Computed values

| Formula | Symmetry | System | Theory | Remark | Result | measured |
|---|---|---|---|---|---|---|
| Cu5Pd6Ti | Cmmm | - | r2SCAN | - | volume 14 Å³ per atom | - |
| SrMg2N2 | P-3m1 | - | r2SCAN | - | hole mass (in the ab plane) 1.2 m_e; hole mass (along c) 1.4 m_e | - |
| Ni6VTa | Cmmm | - | HSE06 | - | lowest optical phonon at the zone centre (negative if imaginary) 116.5 cm⁻¹ | - |
| NZP (NaZr2P3O12) | - | - | r2SCAN | - | electron mass (in the ab plane) 10 m_e; electron mass (along c) 7.5 m_e | - |
| ZnCu3Zr2 | P63/mmc | - | r2SCAN | - | states at the Fermi level per eV per atom of its element (Zr 4d) 1.54; states at the Fermi level per eV per atom of its element (Cu 3d) 0.17; states at the Fermi level per eV per atom of its element (Zn 3d) 0.020 | - |
| Ni3Pt3Ir (0001) | R-3 | 8.6 Å film | HISS | doubtful | work function 4.9 eV | - |
| Ca2ScTcO6 | P21/c | - | r2SCAN | - | energy of formation -2.9 eV per atom | - |
| wurtzite InP (21-30) | P63mc | - | r²SCAN+rVV10 | - | surface energy 0.8 J/m² | InP (F-43m): surface energy 0.86 J/m² ((110) face, fracture surface energy) |
| TlCuSeO5H | P21/m | - | r²SCAN+rVV10 | - | energy above hull 0.0 meV/atom; cohesive energy 3.76 eV/atom; density 5.96 g/cm³; formation energy with spin-orbit coupling -0.873 eV/atom | - |
| GaRuMg | Cmcm | - | HSE06 | - | lowest optical phonon at the zone centre (negative if imaginary) 99.51 cm⁻¹ | - |
| LaCmS3 | Pnma | - | r2SCAN | - | sizes of spin moments (with spin-orbit coupling, Cm) 6.53 μB | - |
| Ba7Al10 | R-3m | (10-11) surface, ending in Al over Al, Ba and 2 Al | r2SCAN | - | work function 3.0 eV | - |
| Ag3Pd2Mg3 | P-62m | - | r2SCAN | - | nearest neighbours (Mg–Pd) 2.67 Å; nearest neighbours (Ag–Ag) 2.88 Å | - |
| Lu8Si5C | I-4 | - | HSE06 | - | volume 22 Å³ per atom | - |
| Nb3Ga/Si(110) contact | - | - | r²SCAN with HSE06 band edges | this method failed its lab check | electron barrier 0.45 eV; hole barrier 0.67 eV | - |
| AlMnAg2Se4 | I-4 | - | r²SCAN+rVV10 | - | mean phonon frequency (Ag) 80 cm-1; mean phonon frequency (Mn) 175 cm-1; mean phonon frequency (Al) 297 cm-1; mean phonon frequency (Se) 142 cm-1 | - |
| CoFeSi | P-62m | - | PBEsol | - | bulk modulus 211 GPa | - |
| ZnGe2F6 | C2/c | - | r²SCAN shifted to the HSE06 gap | - | refractive index at 589 nm (at 14° from c) 1.65; refractive index at 589 nm (along b) 1.68; refractive index at 589 nm (at 28° from a) 1.72 | - |
| FeWSe4 | P2/c | - | HSE06 | - | calculated band gap 0.0 eV | - |
| 2H-SnS2 | - | - | HSE06 | - | calculated least direct gap 2.74 eV; calculated band gap with spin-orbit coupling 2.32 eV; calculated least direct gap with spin-orbit coupling 2.74 eV | smallest direct gap 2.88 eV (optical measurement), band gap 2.22 eV (hexagonal, 300 K) |
| CuPtLa3 | C2/m | - | r2SCAN | - | plasma frequency 2.54 eV; rms Fermi velocity 2.83 ×10⁵ m/s; resistivity times mean free path 23.5 ×10⁻¹⁶ Ω m²; lowest plasma frequency 2.02 eV; highest plasma frequency 3.15 eV; resistivity times mean free path along best axis 16.4 ×10⁻¹⁶ Ω m² | - |
| PuAgCa2O6 | C2/m | - | r²SCAN+U | - | energy above hull 101 meV/atom; density 6.05 g/cm³ | - |
| TaZrBiO6 | P-31c | - | HSE06 | - | calculated least direct gap 4.03 eV; calculated band gap with spin-orbit coupling 2.88 eV; calculated least direct gap with spin-orbit coupling 3.14 eV | - |
| CrFeCuO3 | P-3 | - | r²SCAN+U | - | volume 10 Å³ per atom | - |